Simulation summary

monoclinic Rb3BN2 [C2/c, monoclinic] (gap: HSE06, wavelength: 589, thickness: 500) was studied in r2SCAN with independent particles and HSE06's gap, at 589 nm, where its refractive index at 589 nm (for photon energies below the direct gap) equals 1.90 and its birefringence Δn at 589 nm for a photon energy below the direct gap equals 0.188.

Hf3ZrN4 [P-6m2] was studied in DFT-PBEsol, where its resistivity ρ at 300 K equals 14.3 micro-ohm cm.

Within r2SCAN+U, orthorhombic Li5Co3O8 [F222, orthorhombic] is found to have a ρ of 4.48 g/cm^3 and a decomposition energy ΔEd (compound minus competing phases) of 41 meV atom⁻¹.

Within DFT-PBEsol, cubic PtCdSb [F-43m, cubic] is found to have a logarithmic average phonon frequency ω_log of 9.0 meV, an intrinsic London penetration depth of 39 nm, a clean-limit coherence length of 5728 nm and a λ⟨ω²⟩ of 55 meV².

hexagonal CaBeSi [P6_3/mmc, hexagonal] was studied in DFT-r2SCAN, where its ρ equals 2.25 g/cm^3, its cohesive energy of the solid equals 3.91 eV per atom and its N(EF) equals 0.21 per eV per atom.

Within DFT-r2SCAN, rhombohedral Sr2Sn3Bi3 [R-3m, rhombohedral] is found to have a ρ of 7.87 g/cm^3, a decomposition energy ΔEd (compound minus competing phases) of 121 meV atom⁻¹, a cohesive energy of the solid of 2.93 eV per atom and a N(EF) of 0.44 per eV per atom.

Within DFT-r2SCAN, MnU4N5 [Immm] (remark: the magnetic order is undecided) is found to have a maximum local magnetic moment of 2.23 μ_B, a net magnetization of 0.00 T and a spin polarization ratio at the Fermi energy (absolute value) of 0.0 %.

monoclinic K5Ti3O6F5 [P2_1, monoclinic] was studied in r2SCAN+rVV10, at 0 K, by one route, where its Psp equals 17.6 μC/cm2.

Within r2SCAN+rVV10, trigonal Tl2CaO2 [P-3m1, trigonal] is found to have a ρ of 8.47 g/cm^3, a decomposition energy ΔEd (compound minus competing phases) of -22 meV atom⁻¹ and a cohesive energy of the solid of 4.27 eV per atom.

monoclinic KBaInBr4 [Cc, monoclinic] was studied in r2SCAN+rVV10, where its volume per atom equals 33.3 Å3/atom.

Within PBE+D3(BJ), a two-dimensional (2D) nanosheet of monoclinic BiSb3S3Te3 [Cm, monoclinic] (layer count 2) is found to have an energy of cleavage of 0.50 J m-2.

Within DFT-PBEsol, rhombohedral K4BeP2 [R-3m, rhombohedral] is found to have a ρ of 1.720 g/cm^3, an avg. NN distance rNN of 2.720 Å, an a-axis length of 5.513 Å, a c lattice constant of 25.01 Å and a mean bond length between the Be site and its 2 nearest neighbours of 1.990 Å. In experiments on K4BeP2 (R-3m), a = 5.588, c = 25.132 Å (structure determination).

Within DFT-r2SCAN, rhombohedral Ca3Hg4Po [R3m, rhombohedral] is found to have a volume per atom of 28.4 Å3/atom.

Within DFT-HSE06, tetragonal CsLaBe4N4 [P4/mcc, tetragonal] is found to have a calculated Eg^dir of 2.35 eV.

Within rev-vdW-DF2, tetragonal ordered CdS0.25Se0.75 [P4/mmm, tetragonal] is found to have a ΔEf of -0.51 eV per atom.

hexagonal MoAl2 [P6/mmm, hexagonal] was studied in DFT-PBE, where its density of states N(E) averaged over approximately EF ± 0.2 eV equals 0.606 states/eV per atom.

Within vdW-DF-cx, orthorhombic Sr2Cu3O5 [Immm, orthorhombic] is found to have a ΔEf of -1.54 eV per atom.

Within HSE06 multiphonon and radiative capture coefficients in Shockley-Read-Hall statistics, Al1Ga18In17N36:Ca (8 nm thick) is found to have a common logarithm of the Shockley–Read–Hall recombination lifetime of -5.74 s.

Within r2SCAN+rVV10, trigonal RbZn2Cl5 [P31m, trigonal] is found to have a ρ of 3.14 g/cm^3, a decomposition energy ΔEd (compound minus competing phases) of 5 meV atom⁻¹ and a cohesive energy of the solid of 3.01 eV per atom.

monoclinic Hg2P3Cl [C2/c, monoclinic] was studied in DFT-r2SCAN, where its r2SCAN electronic dielectric constant equals 10.00.

rhombohedral BeSnO3 [R-3c, rhombohedral] was studied in DFT-HSE06, where its calculated band gap equals 4.53 eV.

rhombohedral Li3Ir2 [R-3m, rhombohedral] was studied in DFT-r2SCAN, where its lowest principal resistivity ρ_min at room temperature (phonon scattering only) equals 6.49 micro-ohm cm, its ratio of the resistivity along the least conductive direction to that along the most conductive equals 33.26, its phonon-limited resistivity at 77 K from the Ziman formula (r2SCAN) equals 1.55 micro-ohm cm, its r2SCAN phonon-limited TCR at room temperature equals 0.366 % per K, its Drude relaxation time at room temperature (r2SCAN) equals 11.6 fs and its r2SCAN plasma frequency equals 6.64 eV.

O3-type NaCoO2 was studied in mBJ, where its average electron effective mass equals 1.85 m₀.

hexagonal LaPdP [P6_3/mmc, hexagonal] was studied in DFT-PBEsol, where its lowest principal resistivity ρ_min at room temperature (phonon scattering only) equals 40.36 micro-ohm cm, its ratio of the resistivity along the least conductive direction to that along the most conductive equals 4.68, its Ziman resistivity ρe-ph at T = 77 K equals 9.02 micro-ohm cm, its temperature coefficient of resistivity (TCR) due to electron-phonon scattering at room temperature equals 0.36 % per K, its τ_Drude(300 K) equals 22.1 fs and its DFT-PBEsol intraband plasma frequency equals 2.01 eV.